DFT results

## SnSe3 (space group No. 11), p-type conduction
r²SCAN+SOC results
remark: The undoped crystal's own electrons and holes change the coefficient by 10 μV/K or more up to 10²⁰ per cm³ at 300 K, up to 10²⁰ at 600 K and up to 10²¹ at 900 K, and the second set's often at heavier doping and lower temperature too. Those values hang on the overlap, and on giving electrons and holes the same relaxation time. r2SCAN can close a real gap. HSE06 gives these bands no gap
Seebeck coefficient at 900 K and a carrier concentration of 1e+18 cm⁻³: 18 μV/K
Seebeck coefficient at 900 K and a carrier concentration of 1e+19 cm⁻³: 18 μV/K
Seebeck coefficient at 900 K and a carrier concentration of 1e+20 cm⁻³: 23 μV/K
Seebeck coefficient at 900 K and a carrier concentration of 1e+21 cm⁻³: 37 μV/K

## Ca2Au3Zn4Ge (space group P-4m2)
r2SCAN results
ε″ (interband, 0.5 eV): 116
ε″ (interband, 0.75 eV): 43
ε″ (interband, 1 eV): 41
ε″ (interband, 1.25 eV): 29
ε″ (interband, 1.5 eV): 24
ε″ (interband, 2 eV): 18

## MgGa2GeN4 (space group I-42m)
r2SCAN results
B/G: 1.80
longitudinal wave speed cL: 7.73 km s⁻¹
sound velocity vT (shear mode): 4.37 km s⁻¹
Debye velocity: 4.86 km s⁻¹
T_Debye: 640 K
amorphous limit of the lattice thermal conductivity: 1.8 W/(m·K)

## SiSe2 (space group P21/c), Se on Si's site, site 4e at 0.34 0.15 0.72
r²SCAN+rVV10 with HSE06 band edges results
PL band width W(300 K) for hole capture by the -1 state: 0.46 eV

## TiMoS2Te2 (space group P-6m2)
optB88-vdW results
E_form: -0.79 eV per atom

## CoTiO3 (space group No. 148)
r²SCAN+U results
largest site-resolved magnetic moment: 2.59 μB
saturation magnetic polarisation Js: 0.00 T
energetic preference for ferromagnetism over the lowest-lying alternative ordering: -3 meV per magnetic atom
measured: ordered moment 3.08 μB (for Co, at 1.5 K, by neutron diffraction, on a powder)

## InOAt (space group Pmmn)
r²SCAN+rVV10 results
NN In–O separation: 2.15 angstrom
NN In–At separation: 2.97 angstrom

## Zr2Ga (space group I4/mcm), on the r2SCAN structure
RPA results
atomisation energy per atom: 5.38 eV per atom